{"compound": "thallium silver neptunium sulfide (Tl4AgNp3S8)", "space_group": "R-3m, no. 166", "method": "HSE06", "calculated E_gap [eV]": 0.9}
{"compound": "Mn15O20Br6", "space_group": "Fm-3m, no. 225", "method": "r²SCAN+U", "calculated E_gap [eV]": 0.5}
{"compound": "cubic BAs", "space_group": "F-43m", "method": "HSE06+D3", "calculated E_gap [eV]": 1.8, "experimental value": "band gap 1.82 eV (cubic (zinc blende), single crystal, 300 K, UV-visible absorption)"}
{"compound": "bismuth sulphide", "space_group": "C2/m, no. 12", "method": "r²SCAN+D4", "calculated E_gap [eV]": 1.5, "experimental value": "Bi2S3 (orthorhombic, Pnma): band gap 1.3 eV"}
{"compound": "Ca-Ir-Pd compound CaIrPd", "space_group": "Imma, no. 74", "method": "LDA", "calculated E_gap [eV]": 0.0}
{"compound": "strontium niobium iron oxide (Sr3NbFe2O9)", "space_group": "P-3m1, no. 164", "method": "r2SCAN", "calculated E_gap [eV]": 0.0}
{"compound": "lanthanum lutetium oxide (La3LuO6)", "space_group": "P3m1, no. 156", "method": "HSE06", "calculated E_gap [eV]": 5.4}
{"compound": "scandium hafnium nitride (ScHfN2)", "space_group": "P63/mmc, no. 194", "method": "r2SCAN", "calculated E_gap [eV]": 0.0}
{"compound": "Na2BiSbSe4", "space_group": "C2, no. 5", "method": "G0W0 with spin-orbit coupling", "calculated E_gap [eV]": 0.7}
{"compound": "Sr2Sb2O2S3", "space_group": "C2/m, no. 12", "system": "(001) biaxial strain, ε = +1.2%", "method": "GW (G0W0 from r²SCAN)", "calculated E_gap [eV]": 1.9, "experimental value": "unstrained Sr2Sb2O2S3 (P21/c): band gap 2.44 eV (powder, diffuse reflectance)"}
{"compound": "In4Te2SeS", "space_group": "R3m", "system": "+2.25% biaxial strain in the (0001) plane, other dimensions held", "method": "HSE06+D3", "calculated E_gap [eV]": 0.8}
{"compound": "Li4NiSbO6", "space_group": "C2, no. 5", "method": "HSE06", "calculated E_gap [eV]": 2.3}
{"compound": "GaAl6Sb4As3", "space_group": "R3m, no. 160", "method": "HSE06", "calculated E_gap [eV]": 1.0}
{"compound": "magnesium telluride", "space_group": "P42/mnm, no. 136", "method": "r²SCAN+rVV10", "calculated E_gap [eV]": 3.1, "experimental value": "MgTe (phase not stated): band gap 3.6 eV"}